Calculated properties

Calculations on the strontium copper bismuth telluride SrCuBiTe3 (P2_1/m, No. 11) (using the BaCuBiTe3 cell parameters) with HSE yield a calculated smallest valence-to-conduction band gap at the same k-point of 1.260 eV.

Calculations on Al substituting for Ni in wolframite-type NiMoO4 (P2/c) (1 in 4) with r²SCAN (remark: not the ground state) yield a calculated maximum gap around the Fermi energy of 1.188 eV and a calculated energy separation between the highest filled and lowest empty states of 0.000 eV. In the lab, undoped NiMoO4 (P2/c) shows a band gap of 1.7 eV (polycrystal, 295 K, optical reflectance edge).